First-principles data

compound, space group, system, functional, volume [Å³/atom], expt.
cubic Tb2Tc2O7, #227, -, r²SCAN, 12, -
ThSi2-type BaGe2, I41/amd, -, revTPSS, 28, volume = 27.76 Å³/atom (diffraction)
hexagonal YbSi2, #191, -, r²SCAN, 18, -
rhombohedral TaNb2WO6, #146, -, PET-MAD-S 1.6 (machine-learned potential), 11, -
tetragonal Pt6ZnSb, #123, under biaxial strain of -1.2% in the (001) plane, GGA-PBEsol, 15, -
tetragonal Co2NiGa3, #123, under biaxial strain of -0.5% in the (001) plane, r²SCAN, 12, -
rhombohedral Ti6Mn9Ga2Si, #166, -, r²SCAN, 14, -
Ti2Al0.25Sn0.75C, #194, randomly mixed alloy, r²SCAN, 15, -
orthorhombic La2Au2AlInGa4, #25, 2:2 superlattice, HISS, 21, -
tetragonal CdBe2HgTe4, #121, -, GGA-PBEsol, 28, -
2H-Si, -, under biaxial strain of -3% in the (10-10) plane, modified Tersoff (force field), 19, unstrained Si (Fd-3m): volume = 20.02 Å³/atom (diffraction)
orthorhombic RuAl2, #62, -, LDA, 13, -